Computed values

RuK$_2$O$_2$F$_4$ [C2/m] was studied in HSE06 (remark: doubtful: two programs disagree under PBEsol), where its average volume per atom equals 15 Å^3/atom.
Sc6RuSe2 [P-62m] (at 6 GPa) was studied in r2SCAN, where its average volume per atom equals 19 Å^3/atom.
Within PBEsol, CaAl2S4 [I422] is found to have an average volume per atom of 21 Å^3/atom.
Within PET-OMat-S (machine-learned potential), LiMgSeH [R-3m] is found to have an average volume per atom of 19 Å^3/atom.
Within r2SCAN, ZnPtTeO6 [P-31c] is found to have an average volume per atom of 11 Å^3/atom.
Within r2SCAN+U, NiP2TeO8 [P21/m] is found to have an average volume per atom of 12 Å^3/atom.
Within MACE-MPA-0 (machine-learned potential), NiAu$_6$Fe$_2$ [C2/m] is found to have an average volume per atom of 16 Å^3/atom.
Within PBEsol, YGa$_2$B$_2$N$_5$ [R3m] is found to have an average volume per atom of 10 Å^3/atom.
Within r2SCAN, a random alloy of Mn0.25In0.75Pd3 [I4/mmm] is found to have an average volume per atom of 16 Å^3/atom.
Within r2SCAN+U+rVV10, WTl$_3$I$_2$Cl$_6$ [P-1] is found to have an average volume per atom of 32 Å^3/atom.
Within PET-OMat-S+D3(BJ) (machine-learned potential), Ca2SnO4 [Pbam] (at 3 GPa) is found to have an average volume per atom of 13 Å^3/atom. Experiment gives Ca2SnO4 (Pbam) at ambient pressure a volume of 13.02 Å³/atom (diffraction).
YLa$_3$O$_6$ [Cm] was studied in PBEsol, where its average volume per atom equals 15 Å^3/atom.
Within HSE06, CuInTe2 [Pmn21] (+3% biaxial strain in the (001) plane) is found to have an average volume per atom of 31 Å^3/atom. As measured, unstrained CuInTe2 (I-42d) has a volume of 29.33 Å³/atom (diffraction).
Within PBEsol, TcCsF$_6$ [R-3m] (+1.5% biaxial strain in the (0001) plane) is found to have an average volume per atom of 18 Å^3/atom.
Au$_2$Sr$_2$Ba [P2$_1$/m] was studied in r2SCAN, where its average volume per atom equals 36 Å^3/atom.
Within r2SCAN+rVV10, SrGe$_5$P$_6$Se$_{18}$ [Pc] is found to have an average volume per atom of 25 Å^3/atom.